First-principles data

[r2SCAN+rVV10] rhombohedral Rb2K2BeAs2 in R-3m, T/K = 300: phonon thermal conductivity (κph) = 1.1 W m-1 K-1, κL (isotopically pure) = 1.1 W m-1 K-1, lattice thermal conductivity including grain-boundary scattering (100 nm grains) = 0.91 W m-1 K-1, lattice contribution to the thermal diffusivity = 0.99 mm²/s, volumetric specific heat at constant volume = 1.08 MJ/(m³ K), anharmonic phonon linewidth as a percentage of phonon frequency (weighted by heat capacity) = 3.2
[r²SCAN] tetragonal CaPdF4 in I4/mcm, T/K = 300: phonon thermal conductivity (κph) = 6.1 W m-1 K-1, κL (isotopically pure) = 6.1 W m-1 K-1, lattice thermal conductivity including grain-boundary scattering (100 nm grains) = 4.4 W m-1 K-1, lattice contribution to the thermal diffusivity = 2.3 mm²/s, volumetric specific heat at constant volume = 2.65 MJ/(m³ K), anharmonic phonon linewidth as a percentage of phonon frequency (weighted by heat capacity) = 2.5
[r2SCAN+U] monoclinic CsCrV2O7 in P2/c, T/K = 300: phonon thermal conductivity (κph) = 3.7 W m-1 K-1, κL (isotopically pure) = 3.7 W m-1 K-1, lattice thermal conductivity including grain-boundary scattering (100 nm grains) = 2.8 W m-1 K-1, lattice contribution to the thermal diffusivity = 1.6 mm²/s, volumetric specific heat at constant volume = 2.29 MJ/(m³ K), anharmonic phonon linewidth as a percentage of phonon frequency (weighted by heat capacity) = 1.6
[r²SCAN] orthorhombic ScAsO4 in Cmcm, T/K = 300: phonon thermal conductivity along the a axis = 13 W m-1 K-1, phonon thermal conductivity along b = 7.7 W m-1 K-1, κ_lat (c axis) = 12 W m-1 K-1
[r²SCAN] EuOF in R-3m, at 300 K: phonon thermal conductivity along the a axis = 9.3 W m-1 K-1, phonon thermal conductivity along b = 9.3 W m-1 K-1, κ_lat (c axis) = 6.3 W m-1 K-1
[r2SCAN+rVV10] tetragonal BaSr3Bi2O in I4mm, T/K = 600: phonon thermal conductivity (κph) = 1.2 W m-1 K-1, κL (isotopically pure) = 1.2 W m-1 K-1, lattice thermal conductivity including grain-boundary scattering (100 nm grains) = 1.0 W m-1 K-1, lattice contribution to the thermal diffusivity = 0.99 mm²/s, volumetric specific heat at constant volume = 1.26 MJ/(m³ K), anharmonic phonon linewidth as a percentage of phonon frequency (weighted by heat capacity) = 6.0
[r²SCAN] trigonal V6C5, T/K = 600 (remark: metallic, and in good metals electrons carry most of the heat; by PBEsol, their part is 13 W/(m K) at 300 K; the lattice part leaves out scattering by electrons, so may be too high): phonon thermal conductivity along the a axis = 21 W m-1 K-1, phonon thermal conductivity along b = 21 W m-1 K-1, κ_lat (c axis) = 19 W m-1 K-1
[r2SCAN+U] monoclinic Mn3Cr3O8 in C2/m, T/K = 300: phonon thermal conductivity (κph) = 23 W m-1 K-1, κL (isotopically pure) = 23 W m-1 K-1, lattice thermal conductivity including grain-boundary scattering (100 nm grains) = 11 W m-1 K-1, lattice contribution to the thermal diffusivity = 7.9 mm²/s, volumetric specific heat at constant volume = 2.85 MJ/(m³ K), anharmonic phonon linewidth as a percentage of phonon frequency (weighted by heat capacity) = 0.82
[r2SCAN+U] PbVO3 in P4mm, at 300 K: phonon thermal conductivity (κph) = 11 W m-1 K-1, κL (isotopically pure) = 11 W m-1 K-1, lattice thermal conductivity including grain-boundary scattering (100 nm grains) = 6.3 W m-1 K-1, lattice contribution to the thermal diffusivity = 4.7 mm²/s, volumetric specific heat at constant volume = 2.41 MJ/(m³ K), anharmonic phonon linewidth as a percentage of phonon frequency (weighted by heat capacity) = 1.8
[r²SCAN] orthorhombic Zr2Te in Pnma, T/K = 300 (remark: metallic, and in good metals electrons carry most of the heat; the lattice part leaves out scattering by electrons, so may be too high): phonon thermal conductivity along the a axis = 3.1 W m-1 K-1, phonon thermal conductivity along b = 5.7 W m-1 K-1, κ_lat (c axis) = 3.8 W m-1 K-1
[r²SCAN] monoclinic Ca2YNbO6 in P21/c, T/K = 300: phonon thermal conductivity (κph) = 2.7 W m-1 K-1, κL (isotopically pure) = 2.7 W m-1 K-1, lattice thermal conductivity including grain-boundary scattering (100 nm grains) = 2.3 W m-1 K-1, lattice contribution to the thermal diffusivity = 1.1 mm²/s, volumetric specific heat at constant volume = 2.54 MJ/(m³ K), anharmonic phonon linewidth as a percentage of phonon frequency (weighted by heat capacity) = 3.8
[r²SCAN] monoclinic Sr4Ti5Si4O22 in C2/m, T/K = 300: phonon thermal conductivity along the a axis = 3.2 W m-1 K-1, phonon thermal conductivity along b = 5.8 W m-1 K-1, κ_lat (c axis) = 3.3 W m-1 K-1
[r2SCAN+rVV10] alpha-HIO3, T/K = 300: phonon thermal conductivity (κph) = 2.2 W m-1 K-1, κL (isotopically pure) = 2.2 W m-1 K-1, lattice thermal conductivity including grain-boundary scattering (100 nm grains) = 1.9 W m-1 K-1, lattice contribution to the thermal diffusivity = 0.94 mm²/s, volumetric specific heat at constant volume = 2.31 MJ/(m³ K)
[r2SCAN+U] rhombohedral Mg2NiWO6 in R3, T/K = 600: phonon thermal conductivity (κph) = 3.5 W m-1 K-1, κL (isotopically pure) = 3.5 W m-1 K-1, lattice thermal conductivity including grain-boundary scattering (100 nm grains) = 2.6 W m-1 K-1, lattice contribution to the thermal diffusivity = 0.95 mm²/s, volumetric specific heat at constant volume = 3.65 MJ/(m³ K), anharmonic phonon linewidth as a percentage of phonon frequency (weighted by heat capacity) = 4.4
[r2SCAN+rVV10] monoclinic ordered AgAlTe1.5S0.5 in C2, T/K = 300: phonon thermal conductivity along the a axis = 0.99 W m-1 K-1, phonon thermal conductivity along b = 1.0 W m-1 K-1, κ_lat (c axis) = 0.97 W m-1 K-1
[r2SCAN+rVV10] tetragonal ordered CdGe0.5Si0.5As2 in I-4, T/K = 300: phonon thermal conductivity along the a axis = 7.1 W m-1 K-1, phonon thermal conductivity along b = 7.1 W m-1 K-1, κ_lat (c axis) = 6.4 W m-1 K-1
[r2SCAN+U] monoclinic Mn2NbO3(PO4) in Cm, T/K = 300: phonon thermal conductivity (κph) = 2.5 W m-1 K-1, κL (isotopically pure) = 2.5 W m-1 K-1, lattice thermal conductivity including grain-boundary scattering (100 nm grains) = 2.0 W m-1 K-1, lattice contribution to the thermal diffusivity = 1.1 mm²/s, volumetric specific heat at constant volume = 2.33 MJ/(m³ K), anharmonic phonon linewidth as a percentage of phonon frequency (weighted by heat capacity) = 3.8
[r²SCAN] tetragonal Hf3Ni4Sb2As2 in I-42m, T/K = 300: phonon thermal conductivity along the a axis = 6.7 W m-1 K-1, phonon thermal conductivity along b = 6.7 W m-1 K-1, κ_lat (c axis) = 6.2 W m-1 K-1
[r²SCAN] SrCaF4 in P4/mmm, at 300 K: phonon thermal conductivity (κph) = 5.9 W m-1 K-1, κL (isotopically pure) = 5.9 W m-1 K-1, lattice thermal conductivity including grain-boundary scattering (100 nm grains) = 4.3 W m-1 K-1, lattice contribution to the thermal diffusivity = 2.4 mm²/s, volumetric specific heat at constant volume = 2.50 MJ/(m³ K), anharmonic phonon linewidth as a percentage of phonon frequency (weighted by heat capacity) = 3.3 [measured: SrCaF4 (alloy, Fm-3m): thermal conductivity = 3.38 W/(m K) (295 K)]
[r2SCAN+U] rhombohedral Sr4NiO6 in R-3c, T/K = 300: phonon thermal conductivity (κph) = 4.4 W m-1 K-1, κL (isotopically pure) = 4.4 W m-1 K-1, lattice thermal conductivity including grain-boundary scattering (100 nm grains) = 3.2 W m-1 K-1, lattice contribution to the thermal diffusivity = 1.8 mm²/s, volumetric specific heat at constant volume = 2.43 MJ/(m³ K), anharmonic phonon linewidth as a percentage of phonon frequency (weighted by heat capacity) = 1.8
[r2SCAN+rVV10] KGdS2 in R-3m, at 600 K: phonon thermal conductivity along the a axis = 2.9 W m-1 K-1, phonon thermal conductivity along b = 2.9 W m-1 K-1, κ_lat (c axis) = 1.4 W m-1 K-1
[r2SCAN+U] LiCrCl4 in Imma, at 300 K: phonon thermal conductivity (κph) = 2.6 W m-1 K-1, κL (isotopically pure) = 2.6 W m-1 K-1, lattice thermal conductivity including grain-boundary scattering (100 nm grains) = 2.1 W m-1 K-1, lattice contribution to the thermal diffusivity = 1.5 mm²/s, volumetric specific heat at constant volume = 1.74 MJ/(m³ K), anharmonic phonon linewidth as a percentage of phonon frequency (weighted by heat capacity) = 4.4
[r²SCAN] antifluorite Mg2Sn in Fm-3m, at 300 K: phonon thermal conductivity (κph) = 8.1 W m-1 K-1, κL (isotopically pure) = 8.6 W m-1 K-1, lattice thermal conductivity including grain-boundary scattering (100 nm grains) = 5.2 W m-1 K-1, lattice contribution to the thermal diffusivity = 5.4 mm²/s, volumetric specific heat at constant volume = 1.52 MJ/(m³ K), anharmonic phonon linewidth as a percentage of phonon frequency (weighted by heat capacity) = 1.2 [measured: thermal conductivity = 9.2 W/(m K) (antifluorite, 300 K)]
[r²SCAN] Mn2InCr3Se8 in R-3m, at 300 K: phonon thermal conductivity along the a axis = 6.7 W m-1 K-1, phonon thermal conductivity along b = 6.7 W m-1 K-1, κ_lat (c axis) = 6.7 W m-1 K-1
[r²SCAN] ilmenite CdSnO3, T/K = 300: phonon thermal conductivity along the a axis = 9.4 W m-1 K-1, phonon thermal conductivity along b = 9.4 W m-1 K-1, κ_lat (c axis) = 6.4 W m-1 K-1
[r2SCAN+U] triclinic MgIn2VO6 in P1, T/K = 300: phonon thermal conductivity along the a axis = 8.1 W m-1 K-1, phonon thermal conductivity along b = 7.9 W m-1 K-1, κ_lat (c axis) = 7.6 W m-1 K-1
[r²SCAN] monoclinic Al2O3 in C2/m, T/K = 600: phonon thermal conductivity (κph) = 7.1 W m-1 K-1, κL (isotopically pure) = 7.1 W m-1 K-1, lattice thermal conductivity including grain-boundary scattering (100 nm grains) = 5.5 W m-1 K-1, lattice contribution to the thermal diffusivity = 2.1 mm²/s, volumetric specific heat at constant volume = 3.31 MJ/(m³ K), anharmonic phonon linewidth as a percentage of phonon frequency (weighted by heat capacity) = 4.6
[r2SCAN+U] tetragonal Mg6NiMnO8 in P4/mmm, T/K = 300: phonon thermal conductivity (κph) = 26 W m-1 K-1, κL (isotopically pure) = 27 W m-1 K-1, lattice thermal conductivity including grain-boundary scattering (100 nm grains) = 12 W m-1 K-1, lattice contribution to the thermal diffusivity = 7.9 mm²/s, volumetric specific heat at constant volume = 3.33 MJ/(m³ K), anharmonic phonon linewidth as a percentage of phonon frequency (weighted by heat capacity) = 1.1
[r²SCAN] monoclinic Ba3CuPtO6 in C2/c, T/K = 600: phonon thermal conductivity along the a axis = 2.8 W m-1 K-1, phonon thermal conductivity along b = 1.8 W m-1 K-1, κ_lat (c axis) = 2.7 W m-1 K-1
[r²SCAN] orthorhombic Cu2ZnSiSe4, T/K = 600: phonon thermal conductivity (κph) = 2.3 W m-1 K-1, κL (isotopically pure) = 2.3 W m-1 K-1, lattice thermal conductivity including grain-boundary scattering (100 nm grains) = 1.3 W m-1 K-1, lattice contribution to the thermal diffusivity = 1.2 mm²/s, volumetric specific heat at constant volume = 1.92 MJ/(m³ K), anharmonic phonon linewidth as a percentage of phonon frequency (weighted by heat capacity) = 5.3
[r²SCAN] orthorhombic Ta2S in Pbcm, T/K = 300 (remark: metallic, and in good metals electrons carry most of the heat; the lattice part leaves out scattering by electrons, so may be too high): phonon thermal conductivity along the a axis = 8.4 W m-1 K-1, phonon thermal conductivity along b = 12 W m-1 K-1, κ_lat (c axis) = 4.1 W m-1 K-1
[r²SCAN] tetragonal Fe5SiB2 in I4/mcm, T/K = 600 (remark: metallic, and in good metals electrons carry most of the heat; by PBEsol, their part is 11 W/(m K) at 300 K; the lattice part leaves out scattering by electrons, so may be too high): phonon thermal conductivity (κph) = 7.2 W m-1 K-1, κL (isotopically pure) = 7.3 W m-1 K-1, lattice thermal conductivity including grain-boundary scattering (100 nm grains) = 5.6 W m-1 K-1, lattice contribution to the thermal diffusivity = 1.8 mm²/s, volumetric specific heat at constant volume = 3.96 MJ/(m³ K), anharmonic phonon linewidth as a percentage of phonon frequency (weighted by heat capacity) = 1.6